Computed values

| Crystal | Symmetry | Case | Theory | Remark | Result | lab value |
|---|---|---|---|---|---|---|
| ordered Ta₂V₃Ge₀.₅Si₀.₅ | P3̄m1 | ε_biax = -1% in the (0001) plane | PBEsol | - | electronic density of states near the Fermi level (within about 0.4 eV) 0.969 states/eV per atom; strain energy 3.324 meV per atom; average in-plane stress (σ_xx + σ_yy)/2 (tensile > 0) -3.673 GPa | - |
| Rh₂In₂Sn | P4/mbm | germanium-for-tin substitution (Ge_Sn), on 1 of 6 sublattice sites | BEEF-vdW | - | electronic density of states near the Fermi level (within about 0.4 eV) 0.484 states/eV per atom | - |
| Pb₄ZnSnHg₂Te₈ | C2/m | - | HSE06 | - | electronic density of states near the Fermi level (within about 0.4 eV) 0.170 states/eV per atom | - |
| Ti₄Ag₃Au₃ | Cmmm | - | N12 | - | electronic density of states near the Fermi level (within about 0.4 eV) 1.187 states/eV per atom; spin polarisation of the electronic states near the Fermi level 0.95 %; largest local magnetic moment (spin contribution) 0.241 μ_B | - |
| infinite-layer LaNiO₂ | - | - | HSE06 | - | electronic density of states near the Fermi level (within about 0.4 eV) 0.059 states/eV per atom; spin polarisation of the electronic states near the Fermi level 56.94 %; largest local magnetic moment (spin contribution) 1.018 μ_B | - |
| Ta₂TiNb₃C₆ | P3m1 | - | r2SCAN | - | electronic density of states near the Fermi level (within about 0.4 eV) 0.414 states/eV per atom | - |
| rock-salt chromium nitride | - | - | PBEsol | not the ground state | electronic density of states near the Fermi level (within about 0.4 eV) 1.037 states/eV per atom; spin polarisation of the electronic states near the Fermi level 45.60 %; largest local magnetic moment (spin contribution) 1.648 μ_B | ordered moment = 2.4 μB (for Cr, in the orthorhombic phase below the Néel point, by neutron diffraction) |
| Ba₃Au₄ | R3̄ | - | r2SCAN+SOC | - | electronic density of states near the Fermi level (within about 0.4 eV) 0.547 states/eV per atom | - |
| zinc-blende indium bismuthide | - | - | vdW-DF3-opt1 | - | electronic density of states near the Fermi level (within about 0.4 eV) 0.149 states/eV per atom | - |
| TiAu₂ | I4/mmm | - | WC | - | electronic density of states near the Fermi level (within about 0.4 eV) 0.688 states/eV per atom; spin polarisation of the electronic states near the Fermi level 21.63 %; largest local magnetic moment (spin contribution) 0.242 μ_B | - |
| SrCaIrRh3 | R3m | - | MS-B86bl | - | electronic density of states near the Fermi level (within about 0.4 eV) 1.027 states/eV per atom | - |
| FeCo₂Pt₂Pd₃ | P4/nmm | 2/2 superlattice | LDA | - | electronic density of states near the Fermi level (within about 0.4 eV) 1.116 states/eV per atom; spin polarisation of the electronic states near the Fermi level -30.00 %; largest local magnetic moment (spin contribution) 2.956 μ_B | - |